Within r2SCAN+rVV10, CaBi2O4 [No. 166] is found to have a nearest-neighbour Bi–O distance of 2.00 Å and a nearest-neighbour Ca–O distance of 2.46 Å.
Within r²SCAN, the (213) surface plane of Ba2LaBO5 [No. 140] (remark: perhaps lowered by a distortion) is found to have a surface energy per unit area of 0.36 J/m2.
Within r²SCAN, NaClO3 [P213] is found to have a mean atomic volume of 14.0 A^3/atom. In the lab, it shows a volume of 14.12 Å³/atom (diffraction).
Within HSE, the (010) surface plane of NbCoAl [No. 62] (film 5.8 angstroms in thickness) is found to have a mean density of states in a window of roughly ±0.2 eV centred on E_F of 0.436 states/eV per atom.